First-principles data

hybrid DFT (HSE06) predicts that La24V7O45(BO3) (Pm) (remark: the magnetic order is undecided) has a largest atomic moment of 1.44 μB, a magnetisation of 0.13 T and a lead of parallel spins over the best other order of 0.0 meV per magnetic atom.
LAK gives CsMoBr6 (R-3m) a largest spin moment on one atom of 1.153 μB.
In experiments on Ca3GeO (Pm-3m), the volume is 21.14 Å³/atom (diffraction). BEEF-vdW predicts that cubic antiperovskite Ca3GeO (Pm-3m) has a volume of 21.6 Å³ per atom.
PET-OMAD-S (machine-learned potential) predicts that an Al-on-Ga substitution (site 3 of 4) in Ga2AsSb (Pmn21) (sublattice concentration 1/16) has a substitution energy of -0.08 eV.
r2SCAN with HSE06 band edges predicts that a Zn interstitial in zinc sulphate (ZnSO4) (Pnma) (optimal growth conditions for forming the defect) (remark: further charges may be stable; By its imaginary polar vibration the perfect crystal would distort at 0 K, and these numbers are for the undistorted form) has a formation energy with Fermi level at valence band top (charge +2) of -4.86 eV, a formation energy with Fermi level at valence band top (charge +1) of 0.48 eV and a formation energy with Fermi level at valence band top (charge 0) of 5.12 eV.
r2SCAN with spin–orbit coupling predicts that electrons in C6H4BrCu2N5 (Cc) (remark: The undoped crystal's own electrons and holes change the coefficient by 10 μV/K or more up to 10¹⁸ per cm³ at 900 K, and the second set's often at heavier doping and lower temperature too. Those values hang on the gap, and on giving electrons and holes the same relaxation time. r2SCAN usually makes a gap too narrow; The electrons are so heavy that they may hop rather than move in bands, which the calculation assumes) has a Seebeck coefficient at 600 K (doping 1e+18 per cm³) of -772 μV/K, a Seebeck coefficient at 600 K (doping 1e+19 per cm³) of -574 μV/K, a Seebeck coefficient at 600 K (doping 1e+20 per cm³) of -375 μV/K and a Seebeck coefficient at 600 K (doping 1e+21 per cm³) of -176 μV/K.
r2SCAN+rVV10 gives MnSn2SbSe5 (Cmc21) a field gradient Vzz (Mn) of 1.75 ×10²¹ V/m², a field gradient's asymmetry (Mn) of 0.96, a quadrupole coupling size (Mn) of 13.9 MHz, a highest NQR line (Mn) of 3.71 MHz, a field gradient Vzz (Sb) of -8.17 ×10²¹ V/m² and a field gradient's asymmetry (Sb) of 0.14.
DFT (r2SCAN) gives CaMn2F6 (P-31m) (remark: the magnetic order is undecided) a largest atomic moment of 4.25 μB, a magnetisation of 0.93 T and a lead of parallel spins over the best other order of 0.0 meV per magnetic atom.
r2SCAN+rVV10 with HSE06 band edges predicts that Zr on Bi's site in Cs3Bi2Br9 (P-3m1) (in the growth that favours it most) (remark: further charges may be stable) has a formation energy with Fermi level in mid gap of 0.51 eV.
r2SCAN+D3(BJ) gives C12H18As2O5 (P1) (at 1.5 GPa) a calculated smallest direct gap of 1.532 eV.
N12 gives HfZrCSe (P-6m2) a formation energy of -1.23 eV per atom.
DFT (r2SCAN) predicts that ScPd9Ag2 (P4/mmm) has a calculated band gap of 0.00 eV.
r2SCAN+rVV10 gives Ta2Sb5S12 (C2/m) a states at the Fermi level per eV per atom of its element (Ta 5d) of 0.49, a states at the Fermi level per eV per atom of its element (Sb 5s) of 0.010, a states at the Fermi level per eV per atom of its element (Sb 5p) of 0.25 and a states at the Fermi level per eV per atom of its element (S 3p) of 0.068.
DFT (r2SCAN) gives CuZn2(AsO4)2 (P-1) an elastic constant (C11) of 189 GPa, an elastic constant (C12) of 77.5 GPa, an elastic constant (C13) of 64.5 GPa, an elastic constant (C22) of 131 GPa, an elastic constant (C23) of 61.8 GPa and an elastic constant (C33) of 118 GPa.
DFT (r2SCAN) predicts that Ga4SnO8 (C2/m) has an elastic constant (C44) of 55.3 GPa, an elastic constant (C55) of 62.9 GPa, an elastic constant (C66) of 98.6 GPa, an elastic constant (C15) of -22.1 GPa, an elastic constant (C25) of -19.5 GPa and an elastic constant (C35) of -15.3 GPa.
DFT (r2SCAN) gives strontium gallate (SrGa2O4) (Ama2) (remark: has imaginary modes) an electronic permittivity of 3.15, a refractive index of 1.77, a birefringence of 0.032, a reflectance below the gap of 0.078, an electronic polarisability of 10.2 Å³ per formula unit and a highest polar longitudinal frequency of 793 cm-1.
DFT (r2SCAN) predicts that SrCu3Sb2 (C2/m) has a density of 6.83 g/cm³, an energy above competing phases of 37 meV/atom, a cohesive energy of 3.48 eV/atom and a states at Fermi level of 0.24 per eV per atom.
AM05 predicts that the (101) surface of W2B (I4/mcm) (3.6 Å film) (remark: doubtful: it includes the strain energy of another functional's geometry) has a surface energy of 3.77 J/m².
DFT (r2SCAN) predicts that Ba3Hf2ZrO9 (P-3m1) has an energy above hull of 0.0 meV/atom, a cohesive energy of 6.97 eV/atom, a density of 7.58 g/cm³ and a formation energy with spin-orbit coupling of -3.633 eV/atom.
DFT (PBEsol) gives MoPt2Ag (P4/mmm) a bulk modulus of 224 GPa.
hybrid DFT (HSE06) gives Hf on Al's site next to interstitial H in wurtzite AlN (P63mc) a net spin moment (charge +2) of 0 μB, a net spin moment (charge 0) of 0 μB and a net spin moment (charge -1) of 1 μB.
hybrid DFT (HSE06) predicts that free carriers (electrons) in erbium oxyselenide (Er2O2Se) (P-3m1) has a Seebeck coefficient at 600 K (doping 1e+18 per cm³) of -598 μV/K, a Seebeck coefficient at 600 K (doping 1e+19 per cm³) of -400 μV/K, a Seebeck coefficient at 600 K (doping 1e+20 per cm³) of -211 μV/K and a Seebeck coefficient at 600 K (doping 1e+21 per cm³) of -70 μV/K.
r2SCAN+rVV10 gives AuBi2 (Fm-3m) a formation energy of 0.03 eV per atom.
DFT (r2SCAN) predicts that ScInF6 (R-3) has a formation energy of -3.53 eV per atom.
DFT (r2SCAN) gives Ba2SrCaO4 (P4/mmm) (remark: doubtful) a hole mass (harmonic mean over directions) of 0.879 m_e.
r2SCAN+rVV10 predicts that SnO2-ZnO-MgO-In2O3 glass (21.8 mol% ZnO, 17.6 mol% MgO and 3.6 mol% In2O3, balance SnO2) (remark: a learned potential made the glass) has a density of 5.978 g/cm³, a Young's modulus of 121.128 GPa, a mean coordination of the cations of 5.343, a mean bond length of 2.053 Å and a formation energy of -1.892 eV/atom.
HSE06 with spin–orbit coupling predicts that free carriers (electrons) in Sc2Rh5SiB2 (P4/mbm) has a Seebeck coefficient at 900 K (doping 1e+18 per cm³) of -25 μV/K, a Seebeck coefficient at 900 K (doping 1e+19 per cm³) of -25 μV/K, a Seebeck coefficient at 900 K (doping 1e+20 per cm³) of -25 μV/K and a Seebeck coefficient at 900 K (doping 1e+21 per cm³) of -19 μV/K.
DFT (r2SCAN) predicts that SnGeO4 (I-4m2) ((001) biaxial strain, ε = -1.6%) has an energy relative to the unstrained cell of 5.623 meV/atom and a mean in-plane stress, positive in tension of -4.495 GPa.
DFT (r2SCAN) gives the (001) facet of La2Ni2Ge (Immm) (NM calculation) a work function of 1.98 eV.
DFT (r2SCAN) predicts that La3NiPd2Sn3 (P-62m) has a mean on site force constant (La) of 97 N/m, a mean on site force constant (Ni) of 66 N/m, a mean on site force constant (Pd) of 50 N/m and a mean on site force constant (Sn) of 99 N/m.
MS-B86bl predicts that AgAlSiSe4 (I-4) (uniaxial strain ε = +2% along [001]) has an energy relative to the unstrained cell of 0.862 meV/atom and a uniaxial stress, positive in tension of 0.579 GPa.
DFT (r2SCAN) gives a N-on-C substitution (site 1 of 2) in Hf4C3O (Cmmm) (sublattice concentration 1/12) a lattice constant a of 6.542 Å, a lattice constant b of 9.201 Å, a lattice constant c of 3.255 Å, a mean distance from the doped site to its 6 nearest neighbours of 2.266 Å and a change in volume per atom of -0.523 %.